Simulation summary

Formula  Symmetry  Case  experimental value  Theory  Result
WMo2C2O2  R-3m  -  -  r2SCAN+rVV10, harmonic  r2SCAN ratio of the top to the bottom of the first phonon gap (1 if gapless) 1.21; zero-point energy (ZPE) calculated with r2SCAN 81.8 meV atom⁻¹; r2SCAN vibrational entropy at 298 K 97.3 J/(mol K)
ZrSiO4  I41/amd  -  standard entropy = 84 J/(mol K) (zircon, 298 K)  r2SCAN, harmonic  r2SCAN ratio of the top to the bottom of the first phonon gap (1 if gapless) 1.07; zero-point energy (ZPE) calculated with r2SCAN 88.7 meV atom⁻¹; r2SCAN vibrational entropy at 298 K 85.2 J/(mol K)
titania (TiO2)  P-1, triclinic  -  TiO2 (P42/mnm): standard entropy = 50.1 J/(mol K) (polycrystal, 298.15 K, relaxation calorimetry)  r2SCAN, harmonic  r2SCAN ratio of the top to the bottom of the first phonon gap (1 if gapless) 1.06; zero-point energy (ZPE) calculated with r2SCAN 72.9 meV atom⁻¹; r2SCAN vibrational entropy at 298 K 51.0 J/(mol K)
AlPO4  Pnma  -  AlPO4 (phase not stated): standard entropy = 91 J/(mol K) (298 K)  r2SCAN, harmonic  r2SCAN ratio of the top to the bottom of the first phonon gap (1 if gapless) 1.02; zero-point energy (ZPE) calculated with r2SCAN 102.7 meV atom⁻¹; r2SCAN vibrational entropy at 298 K 70.8 J/(mol K)
Y9Sb7O24  R3m  -  -  r2SCAN, harmonic  r2SCAN ratio of the top to the bottom of the first phonon gap (1 if gapless) 1.02; zero-point energy (ZPE) calculated with r2SCAN 58.3 meV atom⁻¹; r2SCAN vibrational entropy at 298 K 896 J/(mol K)
Be2Ti5B8  Amm2, orthorhombic  element: Ti  -  r2SCAN, harmonic  r2SCAN ratio of the top to the bottom of the first phonon gap (1 if gapless) 1.12; zero-point energy (ZPE) calculated with r2SCAN 97.7 meV atom⁻¹; r2SCAN vibrational entropy at 298 K 153 J/(mol K); titanium phonon band centre ω_av (r2SCAN) 299 1/cm; mean force constant of Ti (r2SCAN) 269 N/m; RMS displacement of Ti along one axis at 0 K (r2SCAN) 0.0354 angstrom
AgNaI2  R-3m, rhombohedral  element: Ag  -  r2SCAN+rVV10, harmonic  r2SCAN ratio of the top to the bottom of the first phonon gap (1 if gapless) 1.31; zero-point energy (ZPE) calculated with r2SCAN 15.0 meV atom⁻¹; r2SCAN vibrational entropy at 298 K 208.0 J/(mol K); silver phonon band centre ω_av (r2SCAN) 53 1/cm; mean force constant of Ag (r2SCAN) 21 N/m; RMS displacement of Ag along one axis at 0 K (r2SCAN) 0.0587 angstrom
Zn4Ba3  Immm, orthorhombic  -  -  r2SCAN+rVV10, harmonic  r2SCAN ratio of the top to the bottom of the first phonon gap (1 if gapless) 1; zero-point energy (ZPE) calculated with r2SCAN 15.5 meV atom⁻¹; r2SCAN vibrational entropy at 298 K 352.1 J/(mol K); volumetric heat capacity at 298 K in the harmonic approximation (r2SCAN) 1.269 MJ/(m³·K)
α-strontium aluminate (SrAl2O4)  -  -  standard entropy = 108.8 J/(mol K) (298 K)  r2SCAN, harmonic  r2SCAN ratio of the top to the bottom of the first phonon gap (1 if gapless) 1.05; zero-point energy (ZPE) calculated with r2SCAN 79.3 meV atom⁻¹; r2SCAN vibrational entropy at 298 K 125.3 J/(mol K)
Ga2Co3Mn3  P-4m2, tetragonal  -  -  r2SCAN, harmonic  r2SCAN ratio of the top to the bottom of the first phonon gap (1 if gapless) 1; zero-point energy (ZPE) calculated with r2SCAN 38.5 meV atom⁻¹; r2SCAN vibrational entropy at 298 K 219.2 J/(mol K); volumetric heat capacity at 298 K in the harmonic approximation (r2SCAN) 3.13 MJ/(m³·K)
Zr2CaO2N2  R-3m, rhombohedral  -  -  r2SCAN, harmonic  r2SCAN ratio of the top to the bottom of the first phonon gap (1 if gapless) 1; zero-point energy (ZPE) calculated with r2SCAN 65.8 meV atom⁻¹; r2SCAN vibrational entropy at 298 K 132.3 J/(mol K)
Rh6La2P  Fm-3m, cubic  -  -  r2SCAN, harmonic  r2SCAN ratio of the top to the bottom of the first phonon gap (1 if gapless) 1.87; zero-point energy (ZPE) calculated with r2SCAN 28.3 meV atom⁻¹; r2SCAN vibrational entropy at 298 K 333.0 J/(mol K)
GaV3C  Cmcm, orthorhombic  -  -  r2SCAN, harmonic  r2SCAN ratio of the top to the bottom of the first phonon gap (1 if gapless) 1.74; zero-point energy (ZPE) calculated with r2SCAN 58.9 meV atom⁻¹; r2SCAN vibrational entropy at 298 K 106.5 J/(mol K)
GaVO4  Cmcm  element: Ga  -  r2SCAN, harmonic  r2SCAN ratio of the top to the bottom of the first phonon gap (1 if gapless) 1.19; zero-point energy (ZPE) calculated with r2SCAN 77.7 meV atom⁻¹; r2SCAN vibrational entropy at 298 K 100.2 J/(mol K); gallium phonon band centre ω_av (r2SCAN) 217 1/cm; mean force constant of Ga (r2SCAN) 239 N/m; RMS displacement of Ga along one axis at 0 K (r2SCAN) 0.0374 angstrom
UNbO5  Pbcm  element: O  -  harmonic phonons (r2SCAN, with PBEsol+U's Born charges)  r2SCAN ratio of the top to the bottom of the first phonon gap (1 if gapless) 1; zero-point energy (ZPE) calculated with r2SCAN 62.4 meV atom⁻¹; r2SCAN vibrational entropy at 298 K 150.5 J/(mol K); C_V(298 K) from r2SCAN harmonic phonons 137.9 J/(mol K); oxygen phonon band centre ω_av (r2SCAN) 390 1/cm; mean force constant of O (r2SCAN) 190 N/m
BaCuScTe3  Cmcm  -  -  r2SCAN, harmonic  r2SCAN ratio of the top to the bottom of the first phonon gap (1 if gapless) 1; zero-point energy (ZPE) calculated with r2SCAN 20.1 meV atom⁻¹; r2SCAN vibrational entropy at 298 K 265.2 J/(mol K)
MoBO3  R-3c, rhombohedral  -  -  harmonic phonons (r2SCAN, with PBEsol+U's Born charges)  r2SCAN ratio of the top to the bottom of the first phonon gap (1 if gapless) 1.19; zero-point energy (ZPE) calculated with r2SCAN 100.6 meV atom⁻¹; r2SCAN vibrational entropy at 298 K 67.5 J/(mol K); C_V(298 K) from r2SCAN harmonic phonons 77.0 J/(mol K)
germania (GeO2)  C2/m, monoclinic  -  GeO2 (α, tetragonal, P42/mnm): standard entropy = 40 J/(mol K)  r2SCAN, harmonic  r2SCAN ratio of the top to the bottom of the first phonon gap (1 if gapless) 1; zero-point energy (ZPE) calculated with r2SCAN 83.3 meV atom⁻¹; r2SCAN vibrational entropy at 298 K 41.4 J/(mol K)
α-yttrium trialuminide (YAl3)  -  -  -  r2SCAN, harmonic  r2SCAN ratio of the top to the bottom of the first phonon gap (1 if gapless) 1.07; zero-point energy (ZPE) calculated with r2SCAN 41.5 meV atom⁻¹; r2SCAN vibrational entropy at 298 K 104.4 J/(mol K)
GaPt6Nb  P4/mmm, tetragonal  -  -  r2SCAN, harmonic  r2SCAN ratio of the top to the bottom of the first phonon gap (1 if gapless) 1; zero-point energy (ZPE) calculated with r2SCAN 22.5 meV atom⁻¹; r2SCAN vibrational entropy at 298 K 324.8 J/(mol K)
BeCd2O3  Cmc21, orthorhombic  -  -  r2SCAN, harmonic  r2SCAN ratio of the top to the bottom of the first phonon gap (1 if gapless) 1.34; zero-point energy (ZPE) calculated with r2SCAN 67.2 meV atom⁻¹; r2SCAN vibrational entropy at 298 K 129.6 J/(mol K)
Y6CaTe8  Fm-3m, cubic  -  -  r2SCAN+rVV10, harmonic  r2SCAN ratio of the top to the bottom of the first phonon gap (1 if gapless) 1.07; zero-point energy (ZPE) calculated with r2SCAN 21.6 meV atom⁻¹; r2SCAN vibrational entropy at 298 K 630 J/(mol K)
HfLuN2  R-3m, rhombohedral  -  -  r2SCAN, harmonic  r2SCAN ratio of the top to the bottom of the first phonon gap (1 if gapless) 2.14; zero-point energy (ZPE) calculated with r2SCAN 59.4 meV atom⁻¹; r2SCAN vibrational entropy at 298 K 87.6 J/(mol K)
B2 NiSi  Pm-3m  -  NiSi (Pnma): standard entropy = 44.4 J/(mol K) (298 K)  r2SCAN, harmonic  r2SCAN ratio of the top to the bottom of the first phonon gap (1 if gapless) 1.35; zero-point energy (ZPE) calculated with r2SCAN 38.7 meV atom⁻¹; r2SCAN vibrational entropy at 298 K 58.4 J/(mol K)
YSb3Se6  P21/m  -  -  r2SCAN+rVV10, harmonic  r2SCAN ratio of the top to the bottom of the first phonon gap (1 if gapless) 1; zero-point energy (ZPE) calculated with r2SCAN 22.3 meV atom⁻¹; r2SCAN vibrational entropy at 298 K 420 J/(mol K)
CaLiN  Pna21, orthorhombic  element: Li  -  r2SCAN, harmonic  r2SCAN ratio of the top to the bottom of the first phonon gap (1 if gapless) 1.03; zero-point energy (ZPE) calculated with r2SCAN 60.8 meV atom⁻¹; r2SCAN vibrational entropy at 298 K 57.0 J/(mol K); lithium phonon band centre ω_av (r2SCAN) 392 1/cm; mean force constant of Li (r2SCAN) 68 N/m; RMS displacement of Li along one axis at 0 K (r2SCAN) 0.086 angstrom
AgLa2PO2  P63/mmc, hexagonal  -  -  r2SCAN, harmonic  r2SCAN ratio of the top to the bottom of the first phonon gap (1 if gapless) 1.05; zero-point energy (ZPE) calculated with r2SCAN 38.4 meV atom⁻¹; r2SCAN vibrational entropy at 298 K 185.4 J/(mol K)
SrBaO2  R-3m, rhombohedral  -  -  r2SCAN, harmonic  r2SCAN ratio of the top to the bottom of the first phonon gap (1 if gapless) 1; zero-point energy (ZPE) calculated with r2SCAN 35.2 meV atom⁻¹; r2SCAN vibrational entropy at 298 K 126.8 J/(mol K)
SnLa2Sb  R-3m, rhombohedral  -  -  r2SCAN, harmonic  r2SCAN ratio of the top to the bottom of the first phonon gap (1 if gapless) 1; zero-point energy (ZPE) calculated with r2SCAN 18.0 meV atom⁻¹; r2SCAN vibrational entropy at 298 K 182.8 J/(mol K)
Al2CS  P-3m1  -  -  r2SCAN+rVV10, harmonic  r2SCAN ratio of the top to the bottom of the first phonon gap (1 if gapless) 1.11; zero-point energy (ZPE) calculated with r2SCAN 75.8 meV atom⁻¹; r2SCAN vibrational entropy at 298 K 62.0 J/(mol K)
NiKH3  P63/mmc, hexagonal  -  -  harmonic phonons (r2SCAN, with PBEsol+U's Born charges)  r2SCAN ratio of the top to the bottom of the first phonon gap (1 if gapless) 1.15; zero-point energy (ZPE) calculated with r2SCAN 124.6 meV atom⁻¹; r2SCAN vibrational entropy at 298 K 81.5 J/(mol K); C_V(298 K) from r2SCAN harmonic phonons 63.0 J/(mol K)
Al2Sc4O  I4/mmm, tetragonal  -  -  r2SCAN, harmonic  r2SCAN ratio of the top to the bottom of the first phonon gap (1 if gapless) 1.27; zero-point energy (ZPE) calculated with r2SCAN 44.5 meV atom⁻¹; r2SCAN vibrational entropy at 298 K 177.1 J/(mol K)